First-principles data

Task: estimate the r²SCAN + SOC result for holes in Li3Ag2Ge3 (Pn-3m) (remark: The undoped crystal's own electrons and holes change the coefficient by 10 μV/K or more up to 10²¹ per cm³ at 300 K, up to 10²¹ at 600 K and up to 10²¹ at 900 K, and the second set's often at heavier doping and lower temperature too. Those values, of which some even have their sign reversed, hang on the overlap, and on giving electrons and holes the same relaxation time. r2SCAN can close a real gap. HSE06 gives these bands no gap).
Answer: highest power factor over relaxation time (300 K) 4.7 ×10¹⁰ W/(m K² s), highest power factor over relaxation time (600 K) 2.4 ×10¹⁰ W/(m K² s) and highest power factor over relaxation time (900 K) 0.094 ×10¹⁰ W/(m K² s)

Q: What does r²SCAN+rVV10 give for CoPd2Se6 (C2/m)?
A: The states at the Fermi level per eV per atom of its element (Co 3d) is 0.44, the states at the Fermi level per eV per atom of its element (Pd 4d) is 0.093 and the states at the Fermi level per eV per atom of its element (Se 4p) is 0.28.

Task: estimate the PBEsol result for RbIn2TlSe4 (P-6m2).
Answer: lowest optical phonon at the zone centre (negative if imaginary) 34.04 cm⁻¹

Q: What does LAK give for Ti2CS (P63/mmc)?
A: The isotropic shear modulus is 138 GPa, the isotropic Young's modulus is 332 GPa, the isotropic Poisson's ratio is 0.197, the elastic constant C11 is 343 GPa, the elastic constant C12 is 95.8 GPa and the elastic constant C13 is 98.4 GPa.
In experiments on it, the shear modulus is 125 GPa (hexagonal 211 MAX phase, ceramic, 300 K, ultrasonic echo-pulse), the Young's modulus is 290 GPa (211 MAX phase) and the Poisson's ratio is 0.16 (ultrasonic pulse-echo sound velocities).

Q: What does r2SCAN give for intermetallic TiNbPd4 (Cmmm)?
A: The volume is 16 Å³ per atom.

Q: What does r²SCAN+rVV10 give for BiCuP2Se6 (R-3)?
A: The field gradient Vzz (Bi) is 3.01 ×10²¹ V/m², the field gradient's asymmetry (Bi) is 0.00, the quadrupole coupling size (Bi) is 30.7 MHz, the highest NQR line (Bi) is 5.12 MHz, the field gradient Vzz (Cu) is 5.32 ×10²¹ V/m² and the field gradient's asymmetry (Cu) is 0.00.

Q: What does r²SCAN+rVV10 give for WO2F2 (Cc)?
A: The computed band gap is 2.9 eV.

Q: What does r2SCAN give for intermetallic MnFeSn4 (I422)?
A: The volume is 20 Å³ per atom.

Q: What does HSE06 give for intermetallic Nb10PdPt (C2/m)?
A: The formation energy is -0.2 eV per atom.

Task: estimate the r²SCAN+U result for the lithium manganese oxide LiMn2O4 (C2/m).
Answer: Curie Weiss temperature 2.2 K
As measured, LiMn2O4 (Fd-3m) has a Curie-Weiss temperature of -164 K.

Q: What does r²SCAN+rVV10 give for the lanthanum zinc oxide La2ZnO4 (Cmce)?
A: The formation energy is -3.1 eV per atom.

Q: What does r2SCAN give for Sr2MgIr4Ge3 (P-4m2)?
A: The bulk modulus is 129 GPa.